First-principles data

r2SCAN+rVV10 gives AuBiSb in #5 a bare intraband plasma frequency ħω_p of 4.99 eV, a lowest bare plasma energy over all polarisations of 2.00 eV, a first (lowest) plasmon energy of 13.36 eV, a plasmonic figure of merit −ε′/ε″ at 633 nm of 0.04, a percentage of solar radiation absorbed by an opaque slab of 36 % and a luminous transmittance T_lum for a 10 nm thin film of 17 %. r²SCAN predicts that the (001) surface plane of scheelite-type KReO4 has a surface ionization potential of 7.99 eV. r²SCAN predicts that LaCu2Ga5 in #71 has a formation energy of -0.38 eV atom⁻¹. r²SCAN gives MnGa12 in #229 a cell volume per atom of 17.6 Å3/atom. HSE06 gives Au2CuAlTe4 in Aem2 (at 1.5 GPa) a calculated VBM–CBM gap of 0.00 eV. r²SCAN predicts that Mn2Co21B6 in #225 has a volume expansion upon H insertion of 4.0 %, an average binding energy of interstitial H of -0.16 eV, a number of H atoms inserted per formula unit of 6, an energy above the convex hull of competing phases when fully loaded with hydrogen of 64 meV atom⁻¹ and a volume increase per H atom of 1.9 Å^3. HSE06+D3(BJ) predicts that C2N4O4S3 in #15 has a calculated VBM–CBM gap of 2.81 eV. r²SCAN gives DyTi2Ga4 in #139 a size of the Ga NMR quadrupolar coupling CQ of 26.7 MHz and a highest nuclear quadrupole resonance frequency of gallium of 13.7 MHz. r2SCAN+rVV10 with HSE06 band edges predicts that a film of Pnma TlF3(010) on Pnma Mg2SiO4(100) has a valence band offset of TlF3 with respect to Mg2SiO4 of -2.61 eV and a conduction band offset of TlF3 with respect to Mg2SiO4 of -6.15 eV. r²SCAN predicts that PaVCo2H6 in #166 has a bare intraband plasma frequency ħω_p of 1.60 eV, a lowest bare plasma energy over all polarisations of 1.24 eV, a first (lowest) plasmon energy of 15.98 eV, a percentage of solar radiation absorbed by an opaque slab of 54 %, a luminous transmittance T_lum for a 10 nm thin film of 27 % and a width of the hyperbolic frequency range of 0.00 eV. PBEsol predicts that Hf2MoVN2 in Pm has a lowest zone-center optical phonon frequency (negative if imaginary) of 119.5 cm⁻¹, a λ of 0.416 and a mean free path le of conduction electrons at 300 K of 3.961 nm. PBEsol gives TaTiCo6 in #25 ((001) plane strained biaxially by -1%) a calculated VBM–CBM gap of 0.00 eV. r²SCAN gives the 119Sn Mössbauer spectrum of Au4ZnIn2Sn3 in P3m1 a site-averaged isomer shift δIS (CaSnO3 or SnO2 reference) of 2.34 mm/s. r2SCAN+D4 predicts that CdGa2O4 in #111 ((001) plane strained biaxially by +2.4%) has a lowest zone-center optical phonon frequency (negative if imaginary) of 90.56 cm⁻¹, an average high-frequency dielectric constant of 3.573 and an isotropically averaged refractive index n(λ → ∞) of 1.890. r²SCAN gives Ca2Cu2Ga in #15 an interband ε2 at 0.5 eV of 74, an interband ε2 at 0.75 eV of 56, an interband ε2 at 1 eV of 33, an interband ε2 at 1.25 eV of 28, an interband ε2 at 1.5 eV of 22 and an interband ε2 at 2 eV of 12. r2SCAN+rVV10 gives P63/mmc Hf2S(0001) deposited on Im-3m Fe(100) an interfacial work of separation of 3.93 J/m^2, a shortest nearest-neighbor distance across the interface of 2.56 angstrom and a work function difference (Hf2S minus Fe) of 0.670 eV. r²SCAN gives Nb6C5O in #12 a bare intraband plasma frequency ħω_p of 4.47 eV, a lowest bare plasma energy over all polarisations of 3.83 eV, a first (lowest) plasmon energy of 22.93 eV, a plasmonic figure of merit −ε′/ε″ at 633 nm of 0.50, a percentage of solar radiation absorbed by an opaque slab of 37 % and a luminous transmittance T_lum for a 10 nm thin film of 29 %. r²SCAN predicts that Ti3SnH in Pm-3m has an interband ε2 at 3 eV of 9.2 and an interband ε2 at 5 eV of 8.1. HSE06 predicts that As2TeO6 in #41 has a calculated VBM–CBM gap of 1.95 eV. r²SCAN gives NdTeF in #129 a stiffness coefficient c11 of 125 GPa, a stiffness coefficient c12 of 58.4 GPa, a stiffness coefficient c13 of 57.1 GPa, a stiffness coefficient c33 of 93.4 GPa, a stiffness coefficient c44 of 47.2 GPa and a stiffness coefficient c66 of 59.4 GPa. r²SCAN gives LiHoP4O12 in #15 an electron effective mass at 12° from the normal to the bc plane of 0.51 m₀, a conduction-band effective mass along b of 0.53 m₀ and an electron effective mass me* at 12° from c of 0.57 m₀. an optimally tuned hybrid with spin-orbit coupling predicts that natrotantite (Na2Ta4O11) (using the r²SCAN-relaxed structure) has a calculated smallest direct gap of 5.74 eV. Experiment gives it a smallest direct gap of 4.5 eV (powder, UV-vis diffuse reflectance). r2SCAN + spin-orbit coupling predicts that Ga2TeSe2 in #9 has a ratio of electrical conductivity to relaxation time at 900 K without doping of 0.00036 ×10¹⁸ per Ω m s. r²SCAN gives Sc6SbAs3S2 in C2/m an absorption cross section per particle volume (C_abs/V) for a small sphere immersed in water, 400 to 700 nm of 13 μm²/μm³ and an absorption cross section per particle volume (C_abs/V) for a small sphere immersed in water, 700 to 1350 nm of 11 μm²/μm³. r2SCAN+U+rVV10 gives Cs2CrBr2Cl4 in #69 a Vzz at the Cs nucleus of 1.59 ×10²¹ V/m², a ηQ(Cs) of 0.91, a size of the Cs NMR quadrupolar coupling CQ of 0.132 MHz, a highest nuclear quadrupole resonance frequency of cesium of 0.026 MHz, a Vzz at the Cr nucleus of -4.28 ×10²¹ V/m² and a ηQ(Cr) of 0.46. r²SCAN gives Hf2FeSi2 in #127 a D(EF) with spin-orbit interaction of 0.33 per eV per atom and an E_coh (SOC) of 5.89 eV atom⁻¹. r²SCAN predicts that SrHCl in #129 has a centre of the most intense infrared absorption band of 778 cm⁻¹, an absolute infrared intensity of the most intense band of 1873 km/mol, a total IR intensity of 2963 km/mol and a highest polar LO phonon frequency of 1075 cm⁻¹. r2SCAN+rVV10 predicts that Cu4NiPt4IrTe11I4 in #12 has a maximum magnetic moment on an individual atom of 0.37 μB and an energy by which FM order is favored over the best competing order of -11 meV per magnetic atom. r²SCAN gives Sr3Ni2In3 in #12 a compression modulus of 39 GPa. r2SCAN+U shifted to the HSE06 gap gives Li3FeIrO5 in #2 a calculated energy difference ΔE (absorption onset minus band gap) of 0.02 eV, a lowest photon energy with direct absorption coefficient α_dir ≥ 10 μm⁻¹ of 2.03 eV, a direct optical absorption coefficient α at λ = 589 nm of 3.7 per μm and an ideal PCE at 0.5 μm absorber thickness (direct transitions only) of 25.9 %. r²SCAN predicts that MgZrNi2Sb2 in #122 has a stiffness coefficient c11 of 215 GPa, a stiffness coefficient c12 of 63.8 GPa, a stiffness coefficient c13 of 60.9 GPa, a stiffness coefficient c33 of 211 GPa, a stiffness coefficient c44 of 69.2 GPa and a stiffness coefficient c66 of 65.6 GPa. r²SCAN gives Ba2Au3In4Ga in #115 a shortest Au–In distance of 2.76 angstrom, a shortest In–Ga distance of 2.80 angstrom and a shortest Ba–Au distance of 3.66 angstrom.